DFT results

We ran r²SCAN with the coupling to phonons on ScS (space group P-6m2) (spin-orbit: if heavy) and found that its r2SCAN electronic specific heat coefficient γ, including any spin-orbit correction is 3.78 mJ/(mol K²). In the lab, ScS (Fm-3m) shows a Sommerfeld coefficient of 5.16 mJ/(mol K²) (below 9 K, from the specific heat, on a polycrystal).

We ran Eliashberg theory (on r²SCAN's linear response, with PBEsol's spin-orbit correction) on rock-salt NTh and found that its r2SCAN electronic specific heat coefficient γ, including any spin-orbit correction is 4.42 mJ/(mol K²), its anisotropic Migdal–Eliashberg critical temperature T_c (r²SCAN, SOC-corrected where applicable) is 9.1 K, its λ_ep is 0.798, its r2SCAN superconducting transition temperature from isotropic Eliashberg theory including any spin-orbit correction is 8.3 K, its relative spread of the superconducting gap over the Fermi surface (r2SCAN, with any SOC correction) is 35 % and its clean-limit λ_L (r2SCAN, SOC-corrected where applicable) is 39 nm. Experimentally, it has a Sommerfeld coefficient of 3.12 mJ/(mol K²).

We ran r²SCAN with the coupling to phonons on Mo (space group Im-3m) and found that its r2SCAN electronic specific heat coefficient γ, including any spin-orbit correction is 1.82 mJ/(mol K²). In experiments on it, the Sommerfeld coefficient is 1.83 mJ/(mol K²) (natural isotopic composition).

When B2 FeSi is calculated with r²SCAN with the coupling to phonons, the r2SCAN electronic specific heat coefficient γ, including any spin-orbit correction is 0.27 mJ/(mol K²). Experiment gives FeSi (cubic, P213) a Sommerfeld coefficient of 5.1 mJ/(mol K²) (linear term below 0.1 K, from defect-induced carriers).

When tetragonal Ga₃Zr (space group I4/mmm, no. 139) (spin-orbit: if heavy) is calculated with r²SCAN with the coupling to phonons, the r2SCAN electronic specific heat coefficient γ, including any spin-orbit correction is 3.18 mJ/(mol K²). Measurements on Ga3Zr (tetragonal, I4/mmm) find a Sommerfeld coefficient of 2.5 mJ/(mol K²).

We ran r²SCAN with the coupling to phonons on hcp Zr and found that its r2SCAN electronic specific heat coefficient γ, including any spin-orbit correction is 2.62 mJ/(mol K²). In experiments on it, the Sommerfeld coefficient is 2.8 mJ/(mol K²) (hex).

We ran r²SCAN with the coupling to phonons on ZrNiAl-type RuScSi and found that its r2SCAN electronic specific heat coefficient γ, including any spin-orbit correction is 1.83 mJ/(mol K²). Measurements on RuScSi (Pnma) find a Sommerfeld coefficient of 12.09 mJ/(mol K²) (from 1.8 to 6 K, from the heat capacity, on a polycrystal).